Calculated properties

We ran r2SCAN with HSE06 band edges on a Mg_Cu center in CuSi2P3 (space group Cc) (optimal growth conditions for forming the defect) (remark: further charges may be stable) and found that its formation energy E_f of the defect with charge +1 for a Fermi level at the top of the valence band is 0.18 eV and its formation energy E_f of the defect with charge 0 for a Fermi level at the top of the valence band is 1.13 eV.

We ran r2SCAN meta-GGA on ordered Cs0.25K0.75LuHfO4 (space group C2/m) and found that its ΔEf is -3.3 eV per atom.

When the Ta-Rh-Ir compound Ta5Rh4Ir (space group P4/mmm) is calculated with r2SCAN meta-GGA, the ΔEf is -0.5 eV per atom.

When the indium gallium antimonide InGa5Sb6 (space group P3m1) ((10-10) biaxial strain, ε = -3%) is calculated with DFT (PBEsol), the strain-induced change in total energy is 17.55 meV/atom and the mean in-plane stress σ∥ (positive = tensile) is -3.241 GPa.

We ran DFT (PBEsol) on the Sc-Rh-Ni-Sn compound ScRhNiSn (space group F-43m) and found that its cell volume per atom is 16 Å³/atom.

We ran DFT (PBEsol) on the platinum telluride PtTe (space group R3m) and found that its lowest Γ-point phonon frequency excluding acoustic modes (imaginary reported as negative) is 77.30 cm⁻¹.

When a crystalline MoRu electrode on a-Al2O3, with 4.5 O/nm² at the interface is calculated with r2SCAN with HSE06 band edges (remark: a learned potential made the glass; doubtful), the barrier height ΦBp is 3.742 eV.

We ran HSE06 hybrid DFT on Cs4MnF6 (space group R-3c) and found that its calculated band-gap energy is 4.5 eV.

When Ba2BiPaS6 (space group C2/m) is calculated with HSE06 hybrid DFT, the calculated band-gap energy is 2.7 eV.

When As on S's site in Ag2Ga2Te3S (space group C2) is calculated with r2SCAN+rVV10, against HSE06's band edges, the EA − EV is 0.56 eV and the distance of the deepest charge transition level from the closer band edge is 0.56 eV.

We ran DFT (PBEsol) on the Ba-Pt-Zn-In compound BaPtZnIn (space group R3m) (-0.75% [0001] uniaxial strain) and found that its calculated band-gap energy is 0.0 eV.

When a Cu_Mg center in MgCu2GeTe4 (space group I-42m) (optimal growth conditions for forming the defect) is calculated with r2SCAN+rVV10 with HSE06 band edges, the formation energy E_f of the defect with charge 0 for a Fermi level at the top of the valence band is 0.38 eV and the formation energy E_f of the defect with charge -1 for a Fermi level at the top of the valence band is 0.42 eV.

We ran r2SCAN meta-GGA on ordered Ga0.25Al0.75N (space group R-3m) (-1.5% [1-100] uniaxial strain) (remark: without LO-TO splitting) and found that its top zone-centre optical mode is 848 cm⁻¹.

When aluminum(100)/indium vanadate (011) is calculated with r2SCAN+rVV10 (remark: this method failed a lab check: work of separation), the work of separation per unit area is 1.77 J/m^2.

When orthorhombic YLaO3 (site: Y) is calculated with PBEsol ΔSCF, scaled to measurement, the estimated lowest 4f→5d absorption energy of Ce³⁺ is 2.65 eV.

When In5GaSn2 (space group Pbam) is calculated with r2SCAN meta-GGA, the free-carrier plasma frequency is 7.51 eV, the root-mean-square Fermi velocity is 11.1 ×10⁵ m/s, the ρλ is 10.3 ×10⁻¹⁶ Ω m², the lowest plasma frequency ωp is 7.00 eV, the maximum plasma frequency is 8.20 eV and the ρ0λ along the best axis is 8.62 ×10⁻¹⁶ Ω m².